Calculations on MnNa2S4Sn in I-4, No. 82 with HSE06 yield a volume of 26.0 Å³ per atom.
Calculations on Al7La2Ni in I4_1md, No. 109 with r²SCAN yield a volume of 20.1 Å³ per atom.
With r²SCAN, we obtain for NaCu3V4O12 in Im-3 a volume of 9.4 Å³ per atom.
Calculations on NSb2Zr6 in C2/m, No. 12 with r²SCAN yield a volume of 20.4 Å³ per atom.
Calculations on AgCa2S4Sb in Fmm2, No. 42 with r²SCAN yield a volume of 22.9 Å³ per atom.
With r²SCAN, we obtain for Be2CdS4Te2Zn3 in P1, No. 1 a volume of 21.3 Å³ per atom.
With rVV10, we obtain for Al2C6Cl10N2S4 in P-1, No. 2 (under 1.5 GPa pressure) a volume of 20.0 Å³ per atom. When Al2C6Cl10N2S4 (P-1) at ambient pressure is measured, the volume is 22.63 Å³/atom (293 K, diffraction).
Calculations on ilmenite-type zinc metasilicate (uniaxially strained by -1.5% along [1-100]) with HSE06 yield a volume of 8.9 Å³ per atom. Experimentally, unstrained ZnSiO3 (C2/c) has a volume of 11.05 Å³/atom (diffraction).
Calculations on SrLa3Ti4O12 in P1 with r2SCAN+U yield a volume of 12.4 Å³ per atom.
Calculations on CaMgCo4 in F-43m (+1.5% uniaxial strain along [001]) with PBEsol yield a volume of 13.9 Å³ per atom.
Calculations on CuInMgTe3 in Cm, No. 8 with PBEsol yield a volume of 30.8 Å³ per atom.
With r2SCAN+rVV10, we obtain for Bi5SeSr8 in I-4, No. 82 a volume of 35.7 Å³ per atom.
With SevenNet-l3i5+D3(BJ) (machine-learned potential), we obtain for BiI2LuO2 in P4mm, No. 99 a volume of 23.6 Å³ per atom.
Calculations on Co2Fe3Ir3 in R-3m, No. 166 with r²SCAN yield a volume of 13.1 Å³ per atom.
Calculations on Rb2Pt(SeO3)2 in C2/m with r2SCAN+rVV10 yield a volume of 18.3 Å³ per atom.
Calculations on GeMoRu2 in P4/mmm, No. 123 with r²SCAN yield a volume of 14.0 Å³ per atom.
Calculations on C2GeZr3 in P6_3/mmc, No. 194 with r²SCAN yield a volume of 15.4 Å³ per atom.
Calculations on Ga2N5Sc2Y in I4/mmm, No. 139 with SevenNet-0 (machine-learned potential) yield a volume of 11.7 Å³ per atom.
With r²SCAN, we obtain for EuFO4S in Pnma, No. 62 a volume of 13.9 Å³ per atom.
With r2SCAN+rVV10, we obtain for ClO2SbZn in P2_1/c, No. 14 (spin polarization neglected) a volume of 19.6 Å³ per atom.
With PBEsol, we obtain for manganese silicon telluride in P-31c, No. 163 (under 4.5 GPa pressure) (remark: not the ground state) a volume of 21.8 Å³ per atom.
With r2SCAN+rVV10, we obtain for BiNi2Te in P-6m2, No. 187 a volume of 18.4 Å³ per atom.
With PBEsol, we obtain for B2Co9Ge4 in I-42m, No. 121 a volume of 10.5 Å³ per atom.
With vdW-DF2, we obtain for AlMg2Zn3 in R-3m, No. 166 a volume of 18.7 Å³ per atom.
Calculations on In3PdRh2Zr3 in P-62m, No. 189 with SevenNet-l3i5 (machine-learned potential) yield a volume of 19.4 Å³ per atom.
Calculations on AlFe2Hf in Fm-3m, No. 225 (uniaxially strained by +1% along [110]) with r²SCAN yield a volume of 14.5 Å³ per atom.
With TM, we obtain for YBiO2F2 in P-4m2 a volume of 14.0 Å³ per atom.
With WC, we obtain for B2 CuPd in Pm-3m, No. 221 a volume of 13.1 Å³ per atom. When CuPd (Pm-3m) is measured, the volume is 13.34 Å³/atom (diffraction).
Calculations on Mo9Se11 in P63/m with r²SCAN yield a volume of 24.1 Å³ per atom. In experiments on it, the volume is 23.29 Å³/atom (293 K, diffraction).
With r²SCAN, we obtain for rubidium tellurite in C2/m, No. 12 a volume of 23.4 Å³ per atom. As measured, it has a volume of 22.73 Å³/atom (diffraction).
With LDA, we obtain for CuV7 in Im-3m, No. 229 a volume of 12.3 Å³ per atom.
Calculations on Ca2CuF2O10Te4 in P-1, No. 2 with r²SCAN yield a volume of 16.4 Å³ per atom.